Computed values

Calculations on BaPaTaS6 (barium protactinium tantalum sulfide) (No. 163) with r2SCAN+rVV10 yield a per-atom electron population of the occupied S(3p) states of 4.6 and a mean energy of the filled sulfur 3p states measured from the valence band edge of -1.80 eV.

With DFT-HSE06, we obtain for Ge on C's site next to Sn on C's site in C (Fd-3m) (remark: Ge_C–Sn_C(+2) may not be converged; Ge_C–Sn_C(+1) may not be converged) a double donor level (+/2+) above Ev of 0.40 eV and a double donor level (+/2+) below Ec of 4.91 eV.

With r2SCAN+rVV10, we obtain for C15H15Hf (P63/m) a ⟨q_Bader⟩(Hf) of 1.84 e, a ⟨q_Bader⟩(C) of -0.19 e and a ⟨q_Bader⟩(H) of 0.07 e.

With r2SCAN+rVV10, we obtain for substitutional Pt on the Mg site (site 1 of 2) in clinopyroxene magnesium metagermanate (No. 15) (1 out of 8) a calculated electronic gap between occupied and empty levels of 0.946 eV.

With r2SCAN+rVV10 with HSE06 band edges, we obtain for substitutional O on the S site in beta-gallium(II) sulfide (growth conditions giving the lowest defect formation energy) a formation energy ΔEf with the Fermi level at the center of the bandgap of 0.70 eV.

Calculations on Na5BaTaP4 (sodium barium tantalum phosphide) (No. 9) with r2SCAN+rVV10 yield a per-atom electron population of the occupied Ba(5p) states of 6.0, a mean energy of the filled barium 5p states measured from the valence band edge of -12.78 eV, a per-atom electron population of the occupied Ta(5d) states of 3.9, a per-atom electron population of the occupied P(3p) states of 4.4 and a mean energy of the filled phosphorus 3p states measured from the valence band edge of -1.39 eV.

With r2SCAN+rVV10, we obtain for NaTlSn2I6 (sodium thallium tin iodide) (No. 146) an EFG Vzz (Na) of 0.071 ×10²¹ V/m², a quadrupole asymmetry parameter for sodium of 0.00, a magnitude of the Na quadrupole coupling constant of 0.180 MHz, a Na NQR frequency ν_NQR (highest line) of 0.090 MHz, an EFG Vzz (Tl) of 3.20 ×10²¹ V/m² and a quadrupole asymmetry parameter for thallium of 0.00.

Calculations on the Sr2TiO4 (001) (I4/mmm)/GaSb (100) (F-43m) heterointerface with r2SCAN+rVV10 with HSE06 band edges yield a barrier height for holes going from Sr2TiO4 to GaSb of -3.44 eV and a barrier height for electrons going from GaSb to Sr2TiO4 of -0.515 eV.

With DFT (LDA), we obtain for O substituting for C (next to 3 Nb and 3 Ti) in TiNb3C2N2 (R3m) (1 in 8) (remark: doubtful: it includes the strain energy of another functional's geometry) an energy of substitution of -3.5 eV.

With HISS, we obtain for ZnAl intermetallic (No. 129) a calculated band gap of 0.0 eV.

With r2SCAN+rVV10, we obtain for TlIn2I3 (thallium indium iodide) (No. 11) a calculated band gap of 1.8 eV.

With SOGGA, we obtain for the (010) surface plane of BaPtNiAl5 intermetallic (No. 44) (d_slab = 14.4 Å) a N(E) within ~0.2 eV of EF of 0.411 states/eV per atom.

When BN (R3m) is measured, the optical gap is 5.95 eV (3-layer polytype, 8 K, micro-photoluminescence). With sX-LDA, we obtain for r-boron nitride (No. 160) a calculated band gap of 5.0 eV.

Calculations on TiTa(PO4)3 (No. 161) with DFT-r2SCAN yield a per-atom electron population of the occupied O(2p) states of 5.0 and a mean energy of the filled oxygen 2p states measured from the valence band edge of -2.98 eV.

Calculations on C4H5BrIN3 (P-1) with rVV10 (remark: doubtful) yield a directional harmonic mean hole mass ⟨1/mh*⟩⁻¹ of 5.288 m_0.

With BEEF-vdW, we obtain for Hf2VGe2 (hafnium vanadium germanide) (No. 127) a heat of formation of -0.5 eV atom⁻¹.

Calculations on Be2NiO3 (beryllium nickel oxide) (No. 131) with a fit to the RPA's screening (on r2SCAN's bands) yield a screening wavenumber of 1.49 Å⁻¹.

Calculations on LaCoAl5 intermetallic (No. 123) with PBEsol+DMFT yield a largest long-lived d-shell local moment in the paramagnetic state of 0.061 Bohr magnetons, a largest unscreened (instantaneous) d-shell local moment of 1.347 Bohr magnetons and a quasiparticle mass enhancement of 1.096.

Calculations on MgAu2CoC (magnesium gold cobalt carbide) (No. 123) with rev-vdW-DF2 yield a heat of formation of 0.3 eV atom⁻¹.

With DFT-HSE06, we obtain for Cs2ZrTe3O12 (No. 166) a calculated band gap of 3.5 eV.

With DFT-r2SCAN, we obtain for ScNiIn2 intermetallic (No. 63) an unscreened free-carrier plasma energy ħω_p of 3.80 eV, a smallest principal Drude plasma energy ħω_p of 3.19 eV, a ħω of the lowest plasmon of 12.81 eV, a plasmonic quality factor −ε1/ε2 at 633 nm of 0.01, a fraction of incident sunlight absorbed by an opaque specimen of 45 % and a luminous transmittance T_lum for a 10 nm thin film of 28 %.

Calculations on Be on Si's site next to Ga on Si's site in 4H-SiC (P63mc) with DFT-HSE06 (remark: Be_Si–Ga_Si(+1) may not be converged; at or just beyond a band edge in HSE06) yield a donor level (0/+) above Ev of -0.08 eV and a donor ionization energy (0/+) of 3.22 eV.

With DFT-r2SCAN, we obtain for Y12Ni5Zn (Immm) a net spin moment of 0.0 μB per atom.

With DFT-r2SCAN, we obtain for CaCu6Al5 intermetallic (No. 70) an EFG Vzz (Ca) of 1.53 ×10²¹ V/m², a quadrupole asymmetry parameter for calcium of 0.31, a magnitude of the Ca quadrupole coupling constant of 1.51 MHz and a Ca NQR frequency ν_NQR (highest line) of 0.321 MHz.

With DFT-r2SCAN, we obtain for Na4Al3Si3O12Br (P-43n) an energy above the hull (EAH) of 0.0 meV atom⁻¹, an energy of cohesion of 5.70 eV atom⁻¹ and a density of 2.47 g/cm³.

Calculations on Mg5O3 (magnesium oxide) (No. 166) with DFT-r2SCAN yield a net spin moment of 0.0 μB per atom.

Calculations on Cu2InAlTe4 (I-4) with HSE06+SOC yield an undoped a-axis Seebeck coefficient at 900 K of -262 μV K⁻¹ and a Seebeck tensor component Scc at 900 K without doping of -6 μV K⁻¹.

Calculations on SeO2 (P42/mbc) with DFT-HSE06 yield a calculated band gap of 5.1 eV.

With DFT-HSE06, we obtain for NaScPb2O6 (sodium scandium lead oxide) (No. 146) a calculated minimum direct band gap of 2.043 eV.

With rVV10, we obtain for carbon diselenide (No. 64) (at 3 gigapascals) an electron effective mass of 0.68 m_0.

With r2SCAN+SOC, we obtain for free holes in potassium trisulfide (No. 36) a thermoelectric power (TEP) at 600 K with doping of 1e+18 per cubic centimetre of 753 μV K⁻¹, a thermoelectric power (TEP) at 600 K with doping of 1e+19 per cubic centimetre of 555 μV K⁻¹, a thermoelectric power (TEP) at 600 K with doping of 1e+20 per cubic centimetre of 356 μV K⁻¹ and a thermoelectric power (TEP) at 600 K with doping of 1e+21 per cubic centimetre of 158 μV K⁻¹.

Calculations on conduction electrons in Ca3Mg2Cu2As4 (calcium magnesium copper arsenide) (No. 164) with HSE06+SOC yield a thermoelectric power (TEP) at 600 K with doping of 1e+18 per cubic centimetre of -611 μV K⁻¹, a thermoelectric power (TEP) at 600 K with doping of 1e+19 per cubic centimetre of -414 μV K⁻¹, a thermoelectric power (TEP) at 600 K with doping of 1e+20 per cubic centimetre of -221 μV K⁻¹ and a thermoelectric power (TEP) at 600 K with doping of 1e+21 per cubic centimetre of -92 μV K⁻¹.